DFT results

We ran r2SCAN on AuCaSrLi (F-43m) and found that its crystal density is 4.98 g/cm3, its cohesive energy per atom is 2.59 eV atom⁻¹ and its electronic density of states at the Fermi level N(EF) is 0.85 per eV per atom.
When Ga₂Fe₃Li₅O₁₀ (Pm) is calculated with r²SCAN+U, the crystal density is 3.85 g/cm3 and the ΔE vs. competing phases is 21 meV per atom.
When TiPtBa₂O₆ (Fm-3m) is calculated with r2SCAN, the net magnetic moment μ is 0.00 Bohr magnetons per atom.
When Al2PAs (P3m1) (+1.2% biaxial strain in the (0001) plane) is calculated with PBEsol, the elastic tensor component C33 is 151.3 GPa, the elastic tensor component C44 is 34.14 GPa, the ΔE vs. the undeformed cell is 3.292 meV per atom, the mean biaxial stress (tension positive) is 2.020 GPa, the Poisson's ratio νH in the Hill approximation is 0.265 and the polycrystalline longitudinal elastic wave velocity vl is 6.513 km/s.
We ran r2SCAN on Fe3NiAs2 (Pm) and found that its crystal density is 7.66 g/cm3, its ΔE vs. competing phases is 69 meV per atom, its cohesive energy per atom is 4.14 eV atom⁻¹ and its electronic density of states at the Fermi level N(EF) is 0.39 per eV per atom.
We ran G₀W₀@r²SCAN on Rh₂CrFeO₆ (R3) (start: r²SCAN) and found that its G₀W₀(r²SCAN) bandgap is 1.61 eV, its smallest direct QP gap between same-spin bands from single-shot GW on r2SCAN is 1.78 eV, its exchange splitting of the conduction band minimum from G0W0 on top of r2SCAN is 0.45 eV and its energy separation between the spin-up and spin-down valence band maxima in single-shot GW starting from r2SCAN is 0.34 eV.
When zinc-blende cobalt monoxide is calculated with HSE06, the calculated band-gap energy is 2.38 eV.
When the (11-20) surface of Ga3AlN4 (P3m1) (6.4 Å film) is calculated with PBEsol (remark: doubtful: it includes the strain energy of another functional's geometry), the E_surf is 2.02 J m⁻².
We ran PBE on Ho₄GeO₄ (Cmmm) and found that its crystal density is 7.26 g/cm3, its ΔE vs. competing phases is 153 meV per atom and its electronic density of states at the Fermi level N(EF) is 0.26 per eV per atom.
When CaCsI₂Cl (P4/mmm) is calculated with r²SCAN+rVV10, the net magnetic moment μ is 0.00 Bohr magnetons per atom.
We ran HSE06 on Be₂RbF₅ (P321) and found that its calculated minimum vertical gap between the valence and conduction bands is 9.40 eV.
When ZnLaPO (P6₃mc) is calculated with r2SCAN, the crystal density is 5.57 g/cm3 and the cohesive energy per atom is 4.95 eV atom⁻¹.
We ran PBEsol on 3R-calcium disilicide (R-3m) (ε_[1-100] = +1.2%, uniaxial) and found that its EPC constant λ is 0.161 and its electron mean free path λ (300 K) is 13.55 nm.
When AgRbC₂ (P-6m2) (start: r²SCAN) is calculated with GW (G₀W₀@r²SCAN), the calculated band-gap energy is 5.17 eV.
When InBaLiAs₂ (P2₁/c) is calculated with HSE06, the calculated band-gap energy is 1.48 eV.
When ordered Hf₀.₇₅Zr₀.₂₅N (P-6m2) is calculated with r2SCAN, the ΔHf is -1.88 eV atom⁻¹.
We ran MACE-MPA-0 (machine-learned potential) on Nb₂CuRu (P4/mmm) (remark: without LO-TO splitting) and found that its highest Γ-point phonon frequency is 176 cm^-1.
When YRhAs (P-62m) is calculated with r2SCAN, the cell volume per atom is 18.4 Å3/atom.
When CdAu5 (F-43m) is calculated with PBE, the calculated band-gap energy is 0.00 eV.
We ran a calculation of effective masses (r²SCAN on HSE06's structure, without spin-orbit coupling) on Pd₂OCl₂ (palladium(II) oxychloride) (I4₁/amd) and found that its lowest hole effective mass in any crystal direction is 1.52 m0, its hole effective mass in the heaviest direction is 2.05 m0, its VB1–VB2 splitting at the VBM is 0.00 eV, its minimum interband spacing to the next-higher band over near-edge electron states is 0.53 eV, its smallest energy separation to the next band among states near the valence band maximum is 0.00 eV and its mean m* of the heavier charge carrier (r²SCAN) is 1.84 m0.
We ran r2SCAN on La₂RbH₂S₂ (P-3m1) and found that its ΔHf is -1.54 eV atom⁻¹.
When CuIrTeSe3 (P21) is calculated with HSE06, the calculated band-gap energy is 0.29 eV.
When SbGaP₂ (R3m) is calculated with PW91, the electronic DOS in a window of about ±0.2 eV centered on the Fermi energy is 0.114 states/eV per atom.
We ran r2SCAN on ZnP₂O₆ (zinc metaphosphate) (P1) and found that its net magnetic moment μ is 0.00 Bohr magnetons per atom.
When PdCuSnSb (P3m1) is calculated with PBEsol, the bulk modulus K is 106 GPa.
We ran PET-MAD-S 1.6 (machine-learned potential) on body-centered cubic rhenium and found that its cell volume per atom is 14.8 Å3/atom. Experimentally, Re (P63/mmc) has a volume of 14.71 Å³/atom (diffraction).
We ran PBEsol on HfWN (P3m1) and found that its frequency of the lowest Γ-point optical mode (negative values denote imaginary frequencies) is 115.1 cm^-1.
When 4H-SiC, doped with 10^19.4 cm⁻³ Ga, grown at 1200 °C with anion share 1 is calculated with HSE06 with charged-cell correction, the acceptor binding energy is 0.312 eV.
When Cu₂Sr₂KCl₂ (P-6m2) is calculated with phonons alone in PBEsol, at 300 K, the electron mean free path at 300 K is 11.1 nm.
When Cu3Au-type AuAg₃ (same cell size and shape as Ag₃In) is calculated with RPBE (remark: doubtful), the electronic DOS in a window of about ±0.2 eV centered on the Fermi energy is 0.319 states/eV per atom.
We ran PBEsol on L12 Pt₃Ag and found that its crystal density is 18.85 g/cm3, its average nearest-neighbor distance is 2.785 Å, its unit-cell parameter a is 3.938 Å and its average of the 12 shortest interatomic distances from the Pt site is 2.785 Å. In experiments on it, a = 3.88 Å (γ, L1_2 (AuCu3 type), composition approximate).
When ordered Sc₀.₅Ga₀.₅N (P4/mmm) is calculated with LDA, the VRH shear modulus G is 152.1 GPa, the Young's modulus (Voigt–Reuss–Hill average) is 371.4 GPa, the elastic tensor component C11 is 456.7 GPa, the elastic tensor component C12 is 83.79 GPa, the elastic tensor component C13 is 135.3 GPa and the elastic tensor component C33 is 373.6 GPa.